Computed values

With r2SCAN+U, we obtain for K2NaCrF6 (Fm-3m) a magnetization M of 0.30 μB/atom. Calculations on Mn₂ThGe₂ (I4/mmm, #139) with r2SCAN meta-GGA yield a shear modulus of 63.9 GPa, an E-modulus of 157 GPa, a Poisson's ratio of 0.23, a density of 8.58 g/cc, a bulk modulus of 97.0 GPa and a universal anisotropy index A^U of 0.14. With HSE12s+SOC, we obtain for Pb₄Ge₂S₃Se₃ (C2/m, #12) a calculated energy band gap of 0.29 eV. Calculations on Mg2SiO4 (Fddd) with r2SCAN meta-GGA yield a specific heat at constant volume at 298 K of 0.849 kJ/(kg K). Calculations on C₁₄H₁₄MnN₁₀ (P1̄, #2) with r2SCAN+rVV10 yield an electric field gradient Vzz at Mn of -0.70 ×10²¹ V/m², an asymmetry parameter of the electric field gradient at Mn of 0.61, a magnitude of e²qQ/h at the Mn site of 5.59 MHz and a highest nuclear quadrupole resonance frequency of manganese of 1.58 MHz. With r2SCAN+rVV10, we obtain for GaY₃Se₆ (Cmc2₁, #36) a heat of formation of -1.81 eV per atom. Calculations on Zn₂La₂Ca (Cmcm, #63) with r2SCAN meta-GGA yield a worst-axis resistivity scaling figure of merit ρ0 × λ of 30.0 ×10⁻¹⁶ Ω m². Calculations on PdNa₂S₂ (Cmc2₁, #36) (at 300 K) with r2SCAN meta-GGA yield a median heat-carrier MFP of 9.7 nm, a κ-weighted median phonon speed of 2.4 km s⁻¹ and a τ_median of heat-conducting phonons of 3.7 ps. With r2SCAN+rVV10 with dielectric-dependent hybrid r2SCAN band edges, we obtain for cubic CdTe(110)/tetragonal HgCdTe₂(112) [zincblende (110)], coincidence cell 3 (remark: not checked against measurements) a VBO (CdTe relative to HgCdTe₂) of -0.33 eV and a CBO (CdTe relative to HgCdTe₂) of 0.79 eV. Calculations on Fr6H2BrF3 (Cm) with PET-MAD-S 1.6 (machine-learned potential) yield a volume of 33.3 A^3/atom. With a hybrid's calculation of manganese's light (HSE06 ΔSCF on r2SCAN+U's structure, scaled to measurement), we obtain for ZnSrO₂ (Pnma, #62) a luminescence energy of divalent manganese of 2.13 eV. Calculations on Pd₆Ca₂Sb₃ (P6̄2m, #189) with r2SCAN meta-GGA yield an electronic density of states at the Fermi level N(EF) of 0.27 per eV per atom.